Simulation summary

[HSEsol] orthorhombic LaCuMgSe3 (space group Cmcm): atomic volume = 21.2 Å³ per atom
[r2SCAN+U] cubic MnPdF6 (space group Fm-3m): atomic volume = 15.2 Å³ per atom
[r2SCAN+U] KBaCo2O4 (space group I-4): atomic volume = 15.0 Å³ per atom
[r2SCAN+rVV10] monoclinic niobium dioxide chloride (space group P2_1/m): atomic volume = 15.9 Å³ per atom
[r2SCAN] LaGa2H (space group P-6m2): atomic volume = 17.8 Å³ per atom
[PBEsol] hexagonal LuAuGe (space group P6_3mc): atomic volume = 19.5 Å³ per atom; vs experiment: volume = 19.68 Å³/atom (diffraction)
[r2SCAN] hexagonal Ti3Mn3GeAs2 (space group P-62m): atomic volume = 15.1 Å³ per atom
[r2SCAN+rVV10] rhombohedral RbPt2Te3 (space group R-3m): atomic volume = 30.6 Å³ per atom
[r2SCAN] triclinic Pa2Pd3Ge4 (space group P-1): atomic volume = 18.9 Å³ per atom
[PBE] zinc-blende boron nitride: atomic volume = 6.0 Å³ per atom; vs experiment: volume = 5.91 Å³/atom (diffraction)
[PBEsol] orthorhombic aluminum arsenate (space group Pnma): atomic volume = 10.6 Å³ per atom; vs experiment: AlAsO4 (P3121): volume = 13.68 Å³/atom (diffraction)
[PBE] orthorhombic TiCoGa (space group Pnma): atomic volume = 14.0 Å³ per atom
[PBEsol] half-Heusler YNiSb, at 1 GPa: atomic volume = 20.4 Å³ per atom; vs experiment: YNiSb (F-43m) at ambient pressure: volume = 20.96 Å³/atom (diffraction)
[PBEsol] tetragonal MgPbSe2 (space group P4/mmm): atomic volume = 25.0 Å³ per atom
[PBEsol] fluorite-type cobalt disilicide (space group Fm-3m): atomic volume = 12.5 Å³ per atom; vs experiment: volume = 12.87 Å³/atom (diffraction)
[r2SCAN] tetragonal HfZr2TiN4 (space group P4/mmm): atomic volume = 11.4 Å³ per atom
[r2SCAN] monoclinic Cs2TlAsTe (space group C2/m): atomic volume = 45.1 Å³ per atom
[AM05] α-sodium aluminate (space group R-3m): atomic volume = 9.6 Å³ per atom
[HSE06] sulvanite-type Cu3NbTe4: atomic volume = 27.3 Å³ per atom
[PBE] monoclinic NaFe(SeO4)2 (space group C2/m): atomic volume = 14.4 Å³ per atom; vs experiment: volume = 13.34 Å³/atom (diffraction)
[r2SCAN] tetragonal InSn2I4Cl (space group I4/mcm): atomic volume = 35.6 Å³ per atom
[HSEsol] orthorhombic CuSiB6 (space group Pbca): atomic volume = 8.7 Å³ per atom
[PBE] tetragonal Ge5C (space group I-4m2): atomic volume = 19.7 Å³ per atom
[r2SCAN+rVV10] monoclinic disilyl telluride (space group P2_1): atomic volume = 15.9 Å³ per atom